First-principles data

ceria (ceric oxide), under uniaxial strain of +1.5% in the [001] direction, other dimensions fixed by DFT-HSE06 -> theoretical band gap 3.4 eV [measured: unstrained CeO2 (Fm-3m): band gap 3.2 eV (approximate value)]
C9H19B10N in P-1 by DFT-HSE06 -> theoretical band gap 5.1 eV
tetragonal N2S3U2Y in I4/mmm, No. 139 by DFT-r2SCAN -> theoretical band gap 0.0 eV
monoclinic Ag2HgSe3SnTe in Cm, No. 8 by DFT-HSE06 -> theoretical band gap 0.2 eV
monoclinic Cu2Mn2O7 in C2/c, No. 15 by r2SCAN+U -> theoretical band gap 0.6 eV
monoclinic Ag3Ga2LaO6 in C2/m, No. 12, +1% uniaxial strain parallel to [100] by r2SCANh+SOC -> theoretical band gap 2.1 eV
tetragonal CuNa2Se4Sn in I-4, No. 82 by r2SCAN+rVV10 -> theoretical band gap 0.2 eV
Fr2RbMnO4 in Imm2 by DFT-HSE06 -> theoretical band gap 3.4 eV
monoclinic ordered Ga0.5Al0.5P0.75Sb0.25 in C2, No. 5 by DFT-HSE06 -> theoretical band gap 1.8 eV
monoclinic ordered CuHg2AlTe0.5Se3.5 in Pm, No. 6 by DFT-HSE06 -> theoretical band gap 0.8 eV
C6Cl4S4 in P21/c, +1.2% uniaxial strain along [001] by DD-r2SCANH -> theoretical band gap 3.2 eV
trigonal CHf2N4 in P-3m1, No. 164, under biaxial strain of +3% in the (0001) plane, other dimensions fixed by DFT-PBEsol -> theoretical band gap 2.3 eV
rhombohedral Al3IrMo3Pt in R3, No. 146 by DFT-HSE06 -> theoretical band gap 0.0 eV
monoclinic Ga3NiSc6 in P21/m, No. 11 by DFT-r2SCAN -> theoretical band gap 0.0 eV
cubic PRhSe in P213, No. 198 by DFT-HSE06 -> theoretical band gap 1.9 eV
monoclinic AsBa2BiGe in P21/m, No. 11 by DFT-HSE06 -> theoretical band gap 0.0 eV
monoclinic lanthanum orthoborate in C2/c, No. 15 by DFT-HSE06 -> theoretical band gap 6.6 eV
Cs2SeO3 in P-3m1 by DFT-HSE06 -> theoretical band gap 5.5 eV
monoclinic C2H4K2N8O2 in P21/c, No. 14 by r2SCAN+rVV10 -> theoretical band gap 4.5 eV
orthorhombic KPaPdSe3 in Cmcm, No. 63 by DFT-HSE06 -> theoretical band gap 1.4 eV
orthorhombic Ag2Ti in Cmmm, No. 65 by rSCAN -> theoretical band gap 0.0 eV
monoclinic O2ScZn in P21/c, No. 14 by DFT-r2SCAN -> theoretical band gap 0.0 eV
monoclinic Ge5O12Si in Cm, No. 8, at 3 GPa by evGW0@r2SCAN -> theoretical band gap 7.0 eV
tetragonal Al4LaTi5 in P4/mmm, No. 123 by DFT-r2SCAN -> theoretical band gap 0.0 eV
hexagonal Mo3Se3Tl in P63/m, No. 176 by DFT-HSE06 -> theoretical band gap 0.0 eV [measured: band gap 0 eV (a metal, no gap)]
monoclinic AsCl3F6Se in P21/c, No. 14 by r2SCAN+rVV10 -> theoretical band gap 4.2 eV
(100)-oriented orthorhombic AlGa2Ru3 surface in Cmmm, No. 65, thickness t = 8.4 Å by DFT-HSE06 -> theoretical band gap 0.0 eV
Hf4NbGa3 in I4/mcm by DFT-r2SCAN -> theoretical band gap 0.0 eV
CsSrH2F in P4/mmm, +1% biaxial strain in the (001) plane by DFT-HSE06 -> theoretical band gap 3.8 eV
rhombohedral Ca4ClFN2 in R-3m, No. 166 by DFT-r2SCAN -> theoretical band gap 2.7 eV
orthorhombic CoFeO12Sb4 in Cmmm, No. 65 by DFT-HSE06 -> theoretical band gap 0.5 eV
monoclinic Br4HgIn2Pb in C2/m, No. 12 by optB88-vdW -> theoretical band gap 1.4 eV